LDA predicts that TaNbIr6 (space group Fm-3m) has a density of states within about 0.4 eV of the Fermi level of 0.401 states/eV per atom and an energy of mixing from TaIr3 and NbIr3 in the Pm-3m structure of 0.111 meV/atom.
HSE06@PBE predicts that MgZnO2 (space group R3m) (+1.5% biaxial strain in the (0001) plane) has a calculated smallest direct gap of 3.417 eV. In the lab, MgZnO2 (alloy, P63mc) shows a band gap of 4.5 eV (film).
LDA predicts that rhombohedral BiSb<sub>3</sub>Se<sub>6</sub> (space group R3m) has a shear modulus (Hill average) of 29.95 GPa, a Young's modulus (Hill average) of 74.34 GPa, an elastic constant C11 of 102.4 GPa, an elastic constant C12 of 28.33 GPa, an elastic constant C13 of 30.79 GPa and an elastic constant C33 of 59.03 GPa.
PBE+D3(BJ) predicts that Zn2SbI (space group P3m1) (on the lattice of Zn2AsI) has a lowest optical phonon at the zone centre (negative if imaginary) of 17.99 cm⁻¹.
r²SCAN predicts that cubic NbMnCoAl (space group F-43m) (-1.5% biaxial strain in the (001) plane, other dimensions held) has a lowest optical phonon at the zone centre (negative if imaginary) of 244.5 cm⁻¹.
r²SCAN gives rhombohedral CuTa<sub>2</sub>S<sub>4</sub> (space group R3m) a net magnetic moment of 0.00 μB per atom.
PBE gives monoclinic Sc<sub>4</sub>O<sub>3</sub>Te<sub>3</sub> (space group P2/m) a density of states within about 0.2 eV of the Fermi level of 0.494 states/eV per atom.
PBEsol gives a (100)-oriented tetragonal HfZrSe<sub>4</sub> surface (space group I-4m2) (5.3 Å film) a surface electron affinity of 5.04 eV.
PBEsol predicts that ilmenite MgTiO<sub>3</sub> (at 5 GPa) has a volume of 9.9 Å³ per atom. Experimentally, MgTiO3 (R-3) at ambient pressure has a volume of 10.26 Å³/atom (diffraction).
r²SCAN predicts that tetragonal Zr<sub>3</sub>TiSb<sub>2</sub> (space group P-4m2) has a largest atomic moment of 0.68 μB, a magnetisation of 0.00 T, a size of the spin polarisation at Fermi level of 0.0 % and a lead of parallel spins over the best other order of -28 meV per magnetic atom.
vdW-DF-cx gives orthorhombic InOBr (space group Pmmn) (+4.5% uniaxial strain along [010]) a lowest optical phonon at the zone centre (negative if imaginary) of 49.12 cm⁻¹.
r2SCAN+rVV10 predicts that tetragonal SrTh<sub>2</sub>N<sub>2</sub>F<sub>4</sub> (space group I4/mmm) has a density of 7.62 g/cm³, an energy above competing phases of 8 meV/atom and a cohesive energy of 6.63 eV/atom.
PBEsol predicts that cubic TiWMoNi (space group F-43m) has a lowest optical phonon at the zone centre (negative if imaginary) of 145.7 cm⁻¹, an electron-phonon coupling constant λ of 0.964 and an electrons' mean free path at 300 K of 1.534 nm.
r²SCAN gives GdTaO4 (space group P2/c) a largest atomic moment of 6.87 μB, a magnetisation of 0.00 T and a lead of parallel spins over the best other order of -1 meV per magnetic atom. When GdTaO4 (C2/c) is measured, the saturation moment per atom is 1.147 μB (powder, saturating magnetisation at 2 K and 9 T).
BLYP predicts that AlB2-type YB2 (space group P6/mmm) has a density of states within about 0.2 eV of the Fermi level of 0.323 states/eV per atom, a mean Fermi velocity of 5.889 10⁵ m/s, a Drude plasma energy (mean over directions) of 4.980 eV, a Drude plasma energy (in the basal plane) of 5.131 eV, a Drude plasma energy (along c) of 4.663 eV and a resistivity times mean free path, ρλ (mean over directions) of 12.22 10⁻¹⁶ Ω m².
PBEsol gives zinc-blende ZnS (space group F-43m) (+3% uniaxial strain along [001]) (remark: without LO-TO splitting) a highest zone-center phonon frequency of 278 cm⁻¹. As measured, unstrained ZnS (F-43m) has a highest zone-centre phonon of 276.9 cm⁻¹ (inelastic neutron scattering at room temperature).
HSE06 gives KBeAs (space group Cmcm) a net magnetic moment of 0.00 μB per atom.
PBEsol gives monoclinic YScNb<sub>2</sub>O<sub>8</sub> (space group P2) (-0.75% biaxial strain in the (001) plane) a hole mass (harmonic mean over directions) of 1.957 m_e, an energy relative to the unstrained cell of 0.861 meV/atom and a mean in-plane stress, positive in tension of -1.258 GPa.
r2SCAN+rVV10 predicts that tetragonal Ba<sub>2</sub>SiP<sub>4</sub> (space group I-42d) has a density-of-states mass of the electrons of 1.55 mₑ, an electron mass in the lightest direction of 0.41 mₑ, an electron mass in the heaviest direction of 1.69 mₑ, an electrons' distance to the next band at their edge of 0.69 eV, a density-of-states mass of the holes of 1.77 mₑ and a hole mass in the lightest direction of 0.86 mₑ.
PBEsol+DMFT at 600 K with a fixed double counting predicts that Co3PdN (space group Pm-3m) (double counting: fixed, kelvin: 600) has a magnetic ions' share of the states at the poorer edge of the gap by DMFT, taken as 0 if there is no gap or a wide band sets it of 0.0 % and a mean lasting moment of the Co atoms by DMFT of 1.0 μB.
r2SCAN+D4 predicts that orthorhombic MoO<sub>3</sub>·H<sub>2</sub>O (space group Ama2) has a volume of 10.9 Å³ per atom.
r²SCAN predicts that Ca4U2O9 (space group P3c1) has a largest atomic moment of 0.88 μB, a magnetisation of 0.00 T and a lead of parallel spins over the best other order of -3 meV per magnetic atom.
PBEsol predicts that CaF2 (space group Fm-3m) (+1.5% uniaxial strain along [001]) has a lowest optical phonon at the zone centre (negative if imaginary) of 248.1 cm⁻¹, a mean lattice thermal conductivity at 300 K of 8.694 W/(m K), a lattice thermal conductivity across the c axis at 300 K of 8.622 W/(m K), a lattice thermal conductivity along the c axis at 300 K of 8.838 W/(m K) and a mean lattice thermal conductivity at 300 K with a single isotope of each element of 8.733 W/(m K). Measurements on unstrained CaF2 (cubic, Fm-3m) find a thermal conductivity of 10 W/(m K). Measurements on unstrained CaF2 (fluorite, Fm-3m) find a thermal conductivity of 9.71 W/(m K) and a thermal conductivity of 9.7 W/(m K) (300 K).
r²SCAN predicts that hexagonal HfCo<sub>5</sub> (space group P6<sub>3</sub>mc) has a formation energy of -0.13 eV per atom.
r²SCAN predicts that Ca12Mg7 (space group Im-3) has a density of 1.59 g/cm³, an energy above competing phases of 92 meV/atom, a cohesive energy of 1.93 eV/atom and a states at Fermi level of 0.82 per eV per atom.
r2SCAN+rVV10 gives cubic CsGaF<sub>3</sub> (space group Fm-3m) a density of 4.93 g/cm³ and a cohesive energy of 4.10 eV/atom.
r²SCAN gives 3C-SiC (+0.5% biaxial strain in the (001) plane) a hole mass (harmonic mean over directions) of 0.463 m_e. When unstrained SiC (3C, F-43m) is measured, the hole mass is 0.45 m_e.
PBEsol predicts that cubic ScAs (space group Fm-3m) (on the lattice of ScP) has a calculated band gap of 0.00 eV. When unstrained ScAs (Fm-3m) is measured, the band gap is 0 eV (metallic, no gap).
PBEsol gives rock-salt BaS (space group Fm-3m) a volume of 31.9 Å³ per atom. As measured, it has a volume of 32.58 Å³/atom (diffraction).
PBE gives a Ga-for-Ge substitution (4-fold site) in rhombohedral SnGe<sub>5</sub>N<sub>8</sub> (space group R-3m) (20% Ga) a net spin moment of the cell of 1 μB and a largest spin moment on one atom of 0.134 μB.
r²SCAN gives tetragonal ScNbGe (space group P4/nmm) a formation energy of -0.72 eV per atom.
r²SCAN gives orthorhombic NaCdP (space group Pnma) a density of 4.41 g/cm³, an energy above competing phases of -96 meV/atom and a cohesive energy of 2.30 eV/atom.